Simulation summary

Crystal; Symmetry; Case; Functional; Remark; Result; experimental value
SrCaPtGa; Amm2; -; r2SCAN; -; "reflectivity (450 nm) 45 %; reflectivity (550 nm) 47 %; reflectivity (633 nm) 55 %; reflectivity (650 nm) 56 %"; -
HfTaN2; I4_1/amd; -; SOGGA; -; atomic volume 10.8 Å³/atom; -
C12H12N2Po2; P-1; -; r²SCAN+D3(BJ); doubtful: the cell isn't fully relaxed; hole effective mass mh* harmonically averaged over directions 0.765 m_0; -
Rb3U3Ge2O13; P-62c; -; r²SCAN+U; -; atomic volume 16.9 Å³/atom; volume = 16.68 Å³/atom (293 K, diffraction)
WMoIr2Co4; Amm2; -; MGGAC; -; magnetic moment 0.49 μ_B/atom; -
Cs3AgSn2Cl9; P-3m1; -; r²SCAN+rVV10; -; "λ_dip (reflectance) 540 nm; reflectance at the dip 7 %"; -
Rb3Pr3P4S16; P-1; -; r²SCAN+rVV10 shifted to the HSE06 gap; 4f levels left out; "E_onset (direct absorption, α = 1/μm) 3.47 eV; computed onset energy in excess of the band gap Eg 0.20 eV; E_onset (direct absorption, α = 10/μm) 4.23 eV; direct optical absorption coefficient α at λ = 589 nm 0.00 per μm; ideal PCE at 0.5 μm absorber thickness (direct transitions only) 1.5 %"; -
Hf2ON2; P1; C atom occupying a N lattice site (C_N), Wyckoff site 1a, x = 0.98, y = 0.2, z = 0.92; r²SCAN with HSE06 band edges; -; "trap level Et − Ev (1+/0) 0.83 eV; trap depth Ec − Et (1+/0) 2.34 eV; trap level Et − Ev (0/1-) 1.26 eV; trap depth Ec − Et (0/1-) 1.91 eV"; -
C40 CrSi2; P6_222; -; LDA; doubtful: it includes the strain energy of another functional's geometry; heat of formation -0.45 eV atom⁻¹; formation enthalpy = -23.1 kcal/mol (298 K)
CeAg3Br7; Cm; -; r²SCAN+rVV10; -; "formation energy relative to the convex hull 79 meV atom⁻¹; energy of cohesion 3.17 eV atom⁻¹; crystallographic density Dx 4.87 g/cm^3"; -
hexagonal BeO(11-20)/cubic Ca3SnO(110) interface; -; -; r²SCAN+rVV10; -; "interface separation energy 0.65 J m⁻²; minimum distance across the interface d_min 2.45 angstrom; interface dipole 0.85 eV"; -
BaNd2NiO5; Immm; -; r²SCAN+U; -; "one-dimensional r.m.s. amplitude of vibration of barium atoms at 0 K 0.043 angstrom; one-dimensional r.m.s. amplitude of vibration of neodymium atoms at 0 K 0.030 angstrom; one-dimensional r.m.s. amplitude of vibration of nickel atoms at 0 K 0.042 angstrom; one-dimensional r.m.s. amplitude of vibration of oxygen atoms at 0 K 0.061 angstrom"; -
LaAgW2O8; I-4; +1% [110] uniaxial strain; r2SCAN; -; atomic volume 14.1 Å³/atom; -
Pm-3m YMg(110) on R-3m PtCoO2(01-12); -; -; r²SCAN+rVV10; -; "interface separation energy 3.65 J m⁻²; minimum distance across the interface d_min 1.94 angstrom; contact potential Vc -1.27 eV"; -
Ba3Ga2Sb4; C2/m; -; r²SCAN+rVV10; -; "interband imaginary permittivity ε″ at 0.5 eV 8.1; interband imaginary permittivity ε″ at 0.75 eV 7.7; interband imaginary permittivity ε″ at 1 eV 9.3; interband imaginary permittivity ε″ at 1.25 eV 11; interband imaginary permittivity ε″ at 1.5 eV 11; interband imaginary permittivity ε″ at 2 eV 12"; -
Ir3Si2; P-3m1; -; r2SCAN; -; "pressure coefficient of the highest-frequency mode 2.2 cm-1/GPa; mode Grüneisen parameter of the highest-frequency phonon 1.44; minimum mode Grüneisen parameter for frequencies at or above 50 cm-1 1.41; K0 258 GPa"; -
HfTiAu4; P4/mmm; -; r2SCAN; -; "bulk resistivity times mean free path along the axis where the product is largest 93.3 ×10⁻¹⁶ Ω m²; current spin polarization -11 %"; -
YPb3 on Ga2AsP(110); -; -; r²SCAN with HSE06 band edges; this method failed its lab check; "barrier height ΦBn 0.93 eV; barrier height ΦBp 0.87 eV"; -
Mg5SeS4; I4/mmm; -; the RPA on formation and cohesion (on r²SCAN's orbitals); -; "RPA atomization energy per atom 3.72 eV atom⁻¹; RPA energy of formation ΔEf -1.70 eV atom⁻¹"; -
C10H6N2S3; P2_1; -; r²SCAN+rVV10; -; computed E_gap 2.00 eV; -
amorphous Ge40Te60; -; -; r²SCAN+rVV10; a learned potential made the glass; "dens. 5.505 g/cm^3; Young's modulus 25.065 GPa; average CN 2.837; mean bond length 2.710 angstrom; per-atom formation energy 0.059 eV atom⁻¹"; -
AgSc2AsSe2; I-4m2; -; r²SCAN+SOC; -; me* 1.16 m_0; -
ZrSnS2Te2; P3m1; -; LDA; without LO-TO splitting; highest optical phonon frequency at Γ 302 cm-1; -
BaInGe2S6; C2/c; -; r²SCAN+rVV10; -; elastic constant C46 8.3 GPa; -